Simulation summary

PmCl$_{2}$F (R3m, rhombohedral) / r2SCAN+rVV10 shifted to the HSE06 gap (remark: 4f levels left out) / onset of direct absorption at 1 per μm: 6.21 eV / theoretical onset above band gap: 0.58 eV / onset of direct absorption at 10 per μm: 6.99 eV / direct absorption at 589 nm: 0.00 per μm / efficiency of an ideal solar cell 0.5 μm thick by direct absorption: 0.0 %
Ca$_{2}$MgPd$_{3}$Al$_{4}$ (P$\bar{4}$m2, tetragonal) / r²SCAN / volume: 19.6 Å³/atom
Eu$_{2}$BiS$_{4}$ (Pnma, orthorhombic) / r²SCAN / log moment slope with log volume: 0.05 / hydrostatic bulk modulus: 62.5 GPa
Nb$_{5}$N$_{6}$ (P6$_{3}$/mcm, hexagonal) / r²SCAN / bulk modulus: 288 GPa
FeAsP (P2$_{1}$/c, monoclinic), valence-band holes / r2SCAN + spin-orbit coupling (remark: The undoped crystal's own electrons and holes change the coefficient by 10 μV/K or more up to 10¹⁹ per cm³ at 600 K and up to 10²⁰ at 900 K, and the second set's often at heavier doping and lower temperature too. Those values, of which some even have their sign reversed, hang on the gap, and on giving electrons and holes the same relaxation time. r2SCAN usually makes a gap too narrow) / Seebeck coefficient at 600 K (doping 1e+18 per cm³): -79 μV/K / Seebeck coefficient at 600 K (doping 1e+19 per cm³): 460 μV/K / Seebeck coefficient at 600 K (doping 1e+20 per cm³): 410 μV/K / Seebeck coefficient at 600 K (doping 1e+21 per cm³): 218 μV/K
Sc2IrSn (P4/mmm) / GGA-PBEsol / phonon-limited resistivity at 300 K: 27.4 μΩ cm
CsBiGeS$_{4}$ (P2$_{1}$/c, monoclinic) / MS2 / volume: 29.3 Å³/atom; vs expt.: volume = 28.72 Å³/atom (153 K, diffraction)
R$\bar{3}$m RbSmO$_{2}$ (0001)/P4$_{2}$/mnm TiO$_{2}$ (100) interface, fit 2 / r2SCAN+rVV10 with HSE06 band edges (remark: 4f levels left out) / valence offset (film less substrate): 2.44 eV / conduction offset (film less substrate): 3.95 eV
ceria (cerium dioxide), using the r²SCAN-relaxed structure / LC-ωPBE / theoretical least direct gap: 8.89 eV; vs expt.: smallest direct gap = 3.27 eV (cubic fluorite, powder, UV-vis absorption)
Cu2FeScO4 (P-3m1) / HSE / theoretical band gap: 2.03 eV
Si$_{0.74}$Y$_{0.26}$O$_{0.61}$N$_{0.84}$ glass / r2SCAN+rVV10 (remark: a learned potential made the glass; this method failed its lab check; its conductivities tend to be low) / Allen-Feldman thermal conductivity (600 K): 1.11 W/(m K)
Y$_{4}$IrGe$_{3}$ (Pmm2, orthorhombic) / r²SCAN / formation energy: -0.94 eV/atom
Ba$_{2}$MgP$_{2}$ (Cmc2$_{1}$, orthorhombic) / r2SCAN+rVV10 / bulk over shear modulus: 1.66 / longitudinal sound speed: 4.37 km/s / transverse sound speed: 2.52 km/s / mean sound speed: 2.80 km/s / Debye temperature: 268 K / minimum lattice thermal conductivity: 0.54 W/(m K)
C$_{12}$H$_{15}$ClN$_{2}$O$_{2}$S (P$\bar{1}$, triclinic) / r2SCAN+rVV10 / nearest neighbours (C–S): 1.76 Å
Hf$_{2}$SnS$_{5}$Se (P3m1, trigonal) / rVV10 / bulk modulus: 38 GPa
U$_{4}$FeGa$_{12}$ (Im$\bar{3}$m, cubic) / r²SCAN / states at the Fermi level per eV per atom of its element (U 6d): 0.31 / states at the Fermi level per eV per atom of its element (U 5f): 0.73 / states at the Fermi level per eV per atom of its element (Fe 3d): 0.96 / states at the Fermi level per eV per atom of its element (Ga 4s): 0.019 / states at the Fermi level per eV per atom of its element (Ga 4p): 0.13
Cs$_{2}$PtI$_{4}$Br$_{2}$ (I4/mmm, tetragonal) / r2SCAN+rVV10 / energy above hull: 9 meV/atom / cohesive energy: 2.88 eV/atom / density: 5.45 g/cm³ / formation energy with spin-orbit coupling: -1.039 eV/atom
pyrite-type platinum diphosphide (Pa$\bar{3}$, cubic) / r²SCAN / mean electron effective mass: 0.47 m_e
CaBi2O4 (P-1), (001) surface / r²SCAN / surface energy: 0.06 J/m2
CuGaBr$_{4}$ (P$\bar{4}$2c, tetragonal) / r2SCAN+rVV10 / nearest neighbours (Ga–Br): 2.35 Å / nearest neighbours (Cu–Br): 2.43 Å
Sn$_{5}$Se$_{7}$ (C2/m, monoclinic), conduction electrons / HSE06 + spin-orbit coupling / Seebeck coefficient at 900 K (doping 1e+21 per cm³): -24 μV/K
TiVInC (P$\bar{3}$m1, trigonal) / r²SCAN / elastic constant (C11): 294 GPa / elastic constant (C12): 60.3 GPa / elastic constant (C13): 79.2 GPa / elastic constant (C33): 274 GPa / elastic constant (C44): 103 GPa / elastic constant (C14): -0.3 GPa
InGa$_{2}$As$_{3}$ (Cc, monoclinic) / r2SCAN+rVV10 / electrons per atom (filled shells, As 4s): 1.5 / band centre from the valence band top (filled shells, As 4s): -10.90 eV / electrons per atom (filled shells, As 4p): 3.7 / band centre from the valence band top (filled shells, As 4p): -2.91 eV
RbBeSb (P2$_{1}$3, cubic) / r²SCAN / net magnetic moment: 0.00 μB/atom